## monoclinic Ta₂NbS₆ (C2/m, monoclinic)
r2SCAN+rVV10 results
real part of the dielectric function at 633 nm: -2.2
imaginary part of the relative permittivity at 633 nm: 12

## orthorhombic Ba₂LuH₃O₂ (Cccm, orthorhombic)
an estimate of Ce³⁺'s light (PBEsol ΔSCF and a learned potential's force constants) results
estimated ΔE_Stokes(Ce³⁺): 0.29 eV
estimated FWHM of each of the two Ce³⁺ emission bands at 300 K: 273 meV

## YCu3Pt4O12 (Im-3)
r²SCAN results
average on-site plus induced spin moment μ_s per Cu: 0.72 μ_B

## TiN(001) on SrHfO3(001) (orthorhombic perovskite structure)
r2SCAN+rVV10 results
interfacial distance: 2.07 Å

## Mn2AlB2 MAB phase (Cmmm), spins parallel
HSE03 results
near-Fermi-level density of states (DOS, window half-width ≈ 0.4 eV): 0.147 states/eV per atom
spin polarization ratio near the Fermi energy: 55.02 %
largest single-site spin moment (m_max): 0.598 μ_B
measured: Mn2AlB2 (Cmmm): ordered moment = 0.71 μB (for Mn, 1.6 K, neutron powder diffraction)

## monoclinic Ca₂B₆O₁₁ (dicalcium hexaborate) (P2₁/c, monoclinic), Si-for-B substitution (SiB), on the 4e position, fractional coordinates 0.01, 0.25, 0.99
r2SCAN with HSE06 band edges results
(+1/-1) charge transition level above the VBM: 5.17 eV
(+1/-1) charge transition level below the CBM: 2.35 eV

## monoclinic NiPt₃B₂ (C2/m, monoclinic)
r²SCAN results
bulk modulus B_0: 247 GPa

## monoclinic ordered K₁.₅Li₀.₅PuO₃ (C2/m, monoclinic)
r²SCAN results
electron effective mass: 13.00 m_e

## C10H8N4O14SYb2 (C2/c)
r2SCAN+rVV10 shifted to the HSE06 gap results
static index of refraction (electronic only): 1.65
electronic dielectric constant: 2.71
index of refraction n for 589 nm light: 1.66
long-wavelength refractive-index anisotropy: 0.212
birefringence at a wavelength of 589 nm: 0.224
reciprocal dispersive power: 46

## triclinic Hg₆S₂Te₃Se (P1, triclinic)
GGA-PBEsol results
enthalpy of formation: -0.16 eV per atom

## Rh2CuAl (Fm-3m)
LDA results
average volume per atom: 12.6 A^3/atom

## ZnGa3ON3 (P1), holes
r2SCAN + SOC results
Seebeck coefficient (1e+18 cm⁻³ doping, 900 K): 784 uV/K
Seebeck coefficient (1e+19 cm⁻³ doping, 900 K): 585 uV/K
Seebeck coefficient (1e+20 cm⁻³ doping, 900 K): 388 uV/K
Seebeck coefficient (1e+21 cm⁻³ doping, 900 K): 202 uV/K

## Sr2IrIn2 (C2/m)
r²SCAN results
C46: 3.0 GPa

## tetragonal CaRh₂P₂ (I4/mmm, tetragonal), (103)-oriented surface, terminated by Rh over P
r²SCAN results
half the trace of the surface stress tensor (tensile positive): 0.3 N/m

## orthorhombic C₂H₆N₄O₄PRb (Fdd2, orthorhombic)
r2SCAN+rVV10 results
d_NN(N–H): 1.01 Å
d_NN(C–O): 1.25 Å
d_NN(P–O): 1.50 Å
d_NN(Rb–O): 2.89 Å

## amorphous Ti69Bi31 oxide
r2SCAN+rVV10 results
remark: a learned potential made the glass
clamped-ion relative permittivity: 5.60
zero-frequency dielectric constant: 34.4